{"compound": "ScBN2", "space_group": "P3m1", "system": "(11-20) slab, slab thickness = 6.1 Å", "method": "vdW-DF-cx", "remark": "doubtful: it includes the strain energy of another functional's geometry", "E_surf [J/m^2]": -0.42}
{"compound": "TlSe-type InTe", "system": "hole transport", "method": "HSE06 + SOC", "Seebeck coefficient at 300 K and a carrier concentration of 1e+18 cm⁻³ [μV K⁻¹]": 177, "Seebeck coefficient at 300 K and a carrier concentration of 1e+19 cm⁻³ [μV K⁻¹]": 185, "Seebeck coefficient at 300 K and a carrier concentration of 1e+20 cm⁻³ [μV K⁻¹]": 49}
{"compound": "Y7RuI12", "space_group": "R-3", "method": "r2SCAN+rVV10", "4d-projected local density of states at the Fermi level per eV per yttrium atom": 0.55, "4d-projected local density of states at the Fermi level per eV per ruthenium atom": 0.023, "5p-projected local density of states at the Fermi level per eV per iodine atom": 0.038}
{"compound": "TiF3", "space_group": "Cmmm", "measured": "TiF3 (hexagonal, R-3c): density 2.98 g/cm³ (298 K)", "method": "r2SCAN+U", "modulus of elasticity in shear [GPa]": 40.7, "Young's modulus [GPa]": 108, "Poisson's ratio σ": 0.33, "crystallographic density Dx [g/cm3]": 2.83, "bulk modulus (K) [GPa]": 106, "universal anisotropy index A^U": 7.4}
{"compound": "Nb3IrPd2", "space_group": "P4/mmm", "method": "vdW-DF2", "density of states N(E) averaged over approximately EF ± 0.2 eV [states/eV per atom]": 0.915}
{"compound": "TaW3", "space_group": "P4/mmm", "method": "HSE06", "remark": "without LO-TO splitting", "highest Γ-point phonon frequency [cm⁻¹]": 223}
{"compound": "BeGeSb2", "space_group": "I-42d", "system": "n-type conduction", "method": "r2SCAN + SOC", "remark": "The undoped crystal's own electrons and holes change the coefficient by 10 μV/K or more up to 10¹⁹ per cm³ at 300 K, up to 10¹⁹ at 600 K and up to 10²⁰ at 900 K, and the second set's often at heavier doping and lower temperature too. Those values, of which some even have their sign reversed, hang on the gap, and on giving electrons and holes the same relaxation time. r2SCAN usually makes a gap too narrow. HSE06 gives these bands a gap of 0.36 eV", "Seebeck coefficient at 900 K and a carrier concentration of 1e+18 cm⁻³ [μV K⁻¹]": 21, "Seebeck coefficient at 900 K and a carrier concentration of 1e+19 cm⁻³ [μV K⁻¹]": -6, "Seebeck coefficient at 900 K and a carrier concentration of 1e+20 cm⁻³ [μV K⁻¹]": -143, "Seebeck coefficient at 900 K and a carrier concentration of 1e+21 cm⁻³ [μV K⁻¹]": -103}
{"compound": "ordered Hg0.5Zn0.5GeP2", "space_group": "I-42m", "method": "HSE06", "theoretical Eg [eV]": 0.59}
{"compound": "Ta8Nb3", "space_group": "C2/m", "method": "r²SCAN", "spectral position of the reflectivity minimum [nm]": 560, "R at the reflectance dip [%]": 39}
{"compound": "Hf8HgZn2C6Bi", "space_group": "P21/m", "method": "r²SCAN", "modulus of elasticity in shear [GPa]": 96, "Young's modulus [GPa]": 237}
{"compound": "LiEuPd2As2", "space_group": "P-3m1", "method": "r²SCAN", "shortest Pd–As distance [Å]": 2.52, "shortest Li–Pd distance [Å]": 2.70, "shortest Eu–As distance [Å]": 3.12}
{"compound": "Ta2MoAl8Ni", "space_group": "P3m1", "method": "r²SCAN", "cell volume per atom [Å3/atom]": 14.9}
{"compound": "Bi7Ru3O18", "space_group": "Cm", "method": "r²SCAN", "energy above hull (E_hull) [meV per atom]": 0.0, "E_coh [eV atom⁻¹]": 4.31, "crystallographic density Dx [g/cm3]": 8.76, "ΔHf (incl. SOC) [eV atom⁻¹]": -1.123}
{"compound": "Ti2Ru3Sb2", "space_group": "R3m", "method": "r²SCAN", "effective mass of electrons [mₑ]": 0.79}
{"compound": "Cu2NiSiO5", "space_group": "C2/m", "system": "at 600 K", "method": "r2SCAN+U", "50% thermal conductivity accumulation frequency [cm⁻¹]": 60, "90% thermal conductivity accumulation frequency [cm⁻¹]": 202}
{"compound": "amorphous CaO-doped SiO2 (10 mol% CaO)", "method": "r2SCAN+rVV10", "remark": "a learned potential made the glass; the cells have voids", "isochoric specific heat capacity from harmonic phonons at 500 K [J g⁻¹ K⁻¹]": 0.956, "isochoric specific heat capacity from harmonic phonons at 600 K [J g⁻¹ K⁻¹]": 1.02}
{"compound": "1T-SnSe2", "system": "Se on the Sn site, under the most favorable growth conditions for the defect", "method": "r2SCAN+rVV10 with HSE06 band edges", "remark": "further charges may be stable", "midgap formation energy [eV]": 0.51}
{"compound": "Y2CoAl", "space_group": "P4/mmm", "system": "(110) slab, slab thickness = 7.2 Å", "method": "HSE06", "theoretical Eg [eV]": 0.00}
{"compound": "2H-CuScO2", "system": "T/K = 300", "method": "r²SCAN", "κph ∥ a [W/(m·K)]": 21, "phonon thermal conductivity along b [W/(m·K)]": 21, "lattice thermal conductivity along the c axis [W/(m·K)]": 33}
{"compound": "SnIrO4", "space_group": "Cmmm", "method": "r²SCAN", "cell volume per atom [Å3/atom]": 11.5}
{"compound": "ScTaS4", "space_group": "P2/m", "method": "r2SCAN + SOC", "remark": "The undoped crystal's own electrons and holes change the coefficient by 10 μV/K or more up to 10¹⁸ per cm³ at 300 K, up to 10¹⁹ at 600 K and up to 10²⁰ at 900 K, and the second set's often at heavier doping and lower temperature too. Those values, of which some even have their sign reversed, hang on the gap, and on giving electrons and holes the same relaxation time. r2SCAN usually makes a gap too narrow. HSE06 gives these bands a gap of 0.70 eV", "Seebeck coefficient α without doping (third most conductive axis, T = 300 K) [μV K⁻¹]": 249, "Seebeck coefficient α without doping (third most conductive axis, T = 600 K) [μV K⁻¹]": 349, "Seebeck coefficient α without doping (third most conductive axis, T = 900 K) [μV K⁻¹]": 356}
{"compound": "K2BeSi4O10", "space_group": "P2_1/c", "method": "r²SCAN", "density of states effective mass for electrons [mₑ]": 0.53, "conduction-band effective DOS at 300 K [cm⁻³]": 9.6e+18, "splitting between the lowest and second-lowest conduction bands [eV]": 0.65, "mh [mₑ]": 23, "m*_DOS,h [mₑ]": 19, "300 K effective density of valence-band states NV [cm⁻³]": 2e+21}
{"compound": "weberite-type Y3TaO7", "space_group": "C222_1", "system": "hole transport", "method": "r2SCAN + SOC", "Seebeck coefficient at 300 K and a carrier concentration of 1e+18 cm⁻³ [μV K⁻¹]": 591, "Seebeck coefficient at 300 K and a carrier concentration of 1e+19 cm⁻³ [μV K⁻¹]": 394, "Seebeck coefficient at 300 K and a carrier concentration of 1e+20 cm⁻³ [μV K⁻¹]": 204, "Seebeck coefficient at 300 K and a carrier concentration of 1e+21 cm⁻³ [μV K⁻¹]": 77}
{"compound": "TlHgBr2F", "space_group": "P2_1/m", "method": "r2SCAN+rVV10", "energy above hull (E_hull) [meV per atom]": 7, "E_coh [eV atom⁻¹]": 2.47, "crystallographic density Dx [g/cm3]": 6.89, "ΔHf (incl. SOC) [eV atom⁻¹]": -1.034}
{"compound": "Sr4CaO5", "space_group": "I4/m", "system": "Ca vacancy, in the growth that favours it most", "method": "r2SCAN with HSE06 band edges", "formation energy at the VBM for charge state +2 [eV]": 3.01, "formation energy at the VBM for charge state -1 [eV]": 3.78, "formation energy at the VBM for charge state -2 [eV]": 4.94}
{"compound": "SrGa2Ge2O8", "space_group": "P2_1/c", "system": "Ga on the Ge site, on the 4e position, fractional coordinates 0.06, 0.08, 0.74", "method": "r2SCAN with HSE06 band edges", "emission linewidth at 300 K for electron capture by the 0 charge state [eV]": 0.69}
{"compound": "YbBr2", "space_group": "Pnnm", "method": "r2SCAN+rVV10", "formation enthalpy [eV atom⁻¹]": -2.17}
{"compound": "Cr2S3", "space_group": "P2_1/m", "method": "r²SCAN", "cell volume per atom [Å3/atom]": 17.5}
{"compound": "CoTe", "space_group": "P6_3/mmc", "measured": "formation enthalpy -39 kJ/mol (298 K)", "method": "r²SCAN", "formation enthalpy [eV atom⁻¹]": -0.04}
{"compound": "SrSiO3", "space_group": "Pm-3m", "measured": "SrSiO3 (C2/c): volume 14.92 Å³/atom (293 K, diffraction)", "method": "r²SCAN", "cell volume per atom [Å3/atom]": 9.8}
{"compound": "Si3Ge (110) [P-4m2] [diamond structure (100)] on a MgGeP2 (100) [I-42d] substrate, lattice match 2", "method": "r2SCAN+rVV10", "smallest atom-to-atom distance between the two slabs [Å]": 2.32}
{"compound": "InReN2", "space_group": "Imma", "method": "r²SCAN", "magnetic moment [Bohr magnetons per atom]": 0.00}